First-principles data

ErFe4Al9Si6 (P42/nmc)
functional: r²SCAN
Er-5d N(EF) per eV per Er atom: 0.067
Fe-3d N(EF) per eV per Fe atom: 0.10
Al-3p N(EF) per eV per Al atom: 0.016
Si-3p N(EF) per eV per Si atom: 0.036

In5AlAs2Sb4 (Pmm2)
functional: PBEsol
density of states within about 0.4 eV of the Fermi energy: 0.428 states/eV per atom

Be2HgZnS4 (Cm), at the lattice parameters of Be2HgZnSe4
functional: HSE06
lowest optical-branch frequency at the BZ center (negative for an imaginary mode): 45.64 cm⁻¹

SnMoO2S2 (P3m1)
functional: r2SCAN+rVV10
atomic volume: 16 A^3/atom

Ti2Ta3Al3 (Pmmm)
functional: r²SCAN
elastic stiffness constant C44: 94.9 GPa
elastic stiffness constant C55: 127 GPa
elastic stiffness constant C66: 113 GPa

MnScGaS4 (Pnma)
functional: r²SCAN
average Mn Bader charge: 1.31 e
average Sc Bader charge: 1.91 e
average Ga Bader charge: 1.33 e
average S Bader charge: -1.14 e

LaNbO4 (I41/a)
functional: HSE06
computed direct band gap: 5.91 eV
calculated density: 5.80 g/cc
formation energy ΔEcp relative to the most competing phases: -84 meV per atom
experiment: LaNbO4 (monoclinic fergusonite, C2/c): band gap 4.35 eV (powder, UV-vis diffuse reflectance); LaNbO4 (monoclinic, C2/c): density 5.906 g/cm³ (powder, X-ray density, XRD unit cell)

zinc-blende ZnSe, zinc-on-selenium antisite
functional: r2SCAN with HSE06 band edges
(2+/1+) CTL above the VBM: 1.23 eV
(2+/1+) CTL below the CBM: 1.18 eV
(1+/0) CTL above the VBM: 1.53 eV
(1+/0) CTL below the CBM: 0.89 eV
(0/1-) CTL above the VBM: 2.13 eV
(0/1-) CTL below the CBM: 0.29 eV

TiRhPdAg (Pmmm)
functional: HSE06
computed band gap Eg: 0.0 eV

HfTiNbPd (P4mm)
functional: r²SCAN
distance between the nearest titanium and niobium atoms: 2.79 Å
distance between the nearest titanium and palladium atoms: 2.82 Å
distance between the nearest hafnium and palladium atoms: 2.85 Å

alluaudite-type AgMn3(H2AsO4)(AsO4)2
functional: r2SCAN+U
ΔE_hull: 0.0 meV per atom
calculated density: 4.60 g/cc

Sb2Te3 (Fdd2)
functional: r2SCAN+rVV10
Drude plasma frequency: 0.40 eV
rms Fermi velocity ⟨v_F²⟩^(1/2): 3.08 ×10⁵ m/s
lowest free-carrier plasma energy: 0.14 eV
highest plasma frequency ωp in any direction: 0.53 eV
ρλ product along the best axis: 637 ×10⁻¹⁶ Ω m²

α-Si3N4, shear strain of +4.5% between the [0001] and [11-20] directions
functional: r²SCAN
nearest-neighbor distance averaged over all atoms: 1.726 Å
shortest Si–neighbor distance in the first coordination shell: 1.708 Å
maximum first-shell Si–neighbour separation r_max: 1.761 Å

RbNbO3 (P4mm)
functional: r²SCAN
Nb quadrupolar coupling constant CQ (absolute value): 110 MHz
Nb NQR frequency ν_NQR (highest line): 18.3 MHz

Tl3HgZn2F9 (P-3m1)
functional: r²SCAN
enthalpy of formation: -2.1 eV atom⁻¹

HfTi3Zn2 (P4mm)
functional: r²SCAN
interband ε2 at 3 eV: 14
interband ε2 at 5 eV: 5.6

BiScWO6 (P-31c)
functional: r2SCAN shifted to the HSE06 gap
n(0): 2.36
electronic contribution to the dielectric constant: 5.55
RI at 589 nm: 2.48
static electronic birefringence: 0.026
birefringence value (Δn) at λ = 589 nm: 0.014
optical absorption edge at 1 μm⁻¹ (direct transitions only): 3.20 eV

Sc4RhIn3 (P4/mmm)
functional: revTPSS
remark: the magnetic order is undecided
maximum atomic magnetic moment μ_max: 0.26 Bohr magnetons
magnetisation μ0M: 0.00 T
unsigned degree of spin polarisation at EF: 0.00 %
energy by which FM order is favored over the best competing order: -2 meV per magnetic atom

Pd5Se8 (F-43m)
functional: r²SCAN
volume-normalised absorption cross-section of a small spherical particle in water over 400–700 nm: 16 μm²/μm³
volume-normalised absorption cross-section of a small spherical particle in water over 700–1350 nm: 4.2 μm²/μm³

ferroelectric LiNbO3 (R3c), substitutional indium on the lithium site
functional: DD-RSH-CAM
remark: further charges may be stable
zero-phonon transition energy for hole capture by the q = +1 defect: 4.89 eV
relaxation energy for hole capture in charge state +1: 0.77 eV
average phonon energy ⟨ħω⟩ for hole trapping at a defect of charge +1: 96 meV
lower limit on the Huang–Rhys factor for hole capture by a center of charge +1: 8.0
classical nonradiative hole-trapping barrier (defect charge +1 before capture): 5.51 eV
luminescence band maximum for radiative capture of a hole by the defect with charge +1: 4.12 eV

TiCoSb(110)/AgAlSe2(101) junction
functional: r2SCAN+rVV10
work of interfacial separation: 1.44 J/m2
d_min (film–substrate): 2.41 Å
interface dipole: -0.400 eV

ScTiRh6 (P4/mmm)
functional: r²SCAN
unscreened free-electron (Drude) plasma energy: 5.72 eV
lowest bare plasma energy over all polarisations: 5.48 eV
lowest-energy plasmon: 9.74 eV
−ε1/ε2 at 633 nm: 0.32
solar absorptance αs (opaque): 31 %
visible light transmittance of a 10 nm film: 15 %

zinc-blende CdTe (F-43m), Cl on Te's site next to a vacancy of Cd
functional: HSE06
metastable (1+/0) CTL above the VBM: 0.44 eV
metastable (1+/0) CTL below the CBM: 1.07 eV
metastable (0/1-) CTL above the VBM: 0.20 eV
metastable (0/1-) CTL below the CBM: 1.31 eV

YTi2O5 (Pmmn)
functional: r2SCAN+U
DOS(EF): 0.26 per eV per atom

Hf2ZrSe6 (C2/m)
functional: HSE06
computed monolayer bandgap Eg: 1.25 eV

Na2TlHgF8 (P-1)
functional: r²SCAN
zz component of the Na electric-field-gradient tensor in its principal axis system: 0.36 ×10²¹ V/m²
asymmetry parameter of the electric field gradient at Na: 0.64
Na quadrupolar coupling constant CQ (absolute value): 0.897 MHz
Na NQR frequency ν_NQR (highest line): 0.478 MHz
zz component of the Tl electric-field-gradient tensor in its principal axis system: 39.0 ×10²¹ V/m²
asymmetry parameter of the electric field gradient at Tl: 0.59

RuRhPt4Al6 (I4/mmm)
functional: r²SCAN
enthalpy of formation: -1.0 eV atom⁻¹

C18H20O2 (P-1)
functional: r2SCAN+rVV10
me* at 3° from b: 2.9 m0
effective mass of electrons at an angle of 6° to the normal of the ab plane: 18 m0

BiN2F3 (P21/m), (001) surface, ending in N over N and 2 F
functional: r2SCAN+rVV10
computed band gap energy at the crystal face: 5.33 eV

Nb11W5 (Pm-3m)
functional: Eliashberg theory (on r2SCAN's linear response, with PBEsol's spin-orbit correction)
linear specific heat coefficient γel (r2SCAN, incl. any SOC correction): 66.48 mJ/(mol K²)
anisotropic Eliashberg Tc with the r2SCAN functional (incl. SOC correction, if any): 4.6 K
λep: 0.73
Tc from the isotropic Eliashberg equations using r2SCAN with any SOC correction applied: 4.4 K
relative spread of the superconducting gap over the Fermi surface (r2SCAN, with any SOC correction): 36 %
clean-limit λL (r2SCAN, SOC-corrected where applicable): 35 nm

CaAgZn (C2/m)
functional: r²SCAN
volume-normalised absorption cross-section of a small spherical particle in water over 400–700 nm: 25 μm²/μm³
volume-normalised absorption cross-section of a small spherical particle in water over 700–1350 nm: 4.9 μm²/μm³

Ca2BN2 (I4/mmm)
functional: r²SCAN
Drude plasma frequency: 1.54 eV
rms Fermi velocity ⟨v_F²⟩^(1/2): 2.24 ×10⁵ m/s
ρ0λ product: 63.0 ×10⁻¹⁶ Ω m²
lowest free-carrier plasma energy: 1.40 eV
highest plasma frequency ωp in any direction: 1.79 eV
ρλ product along the best axis: 44.9 ×10⁻¹⁶ Ω m²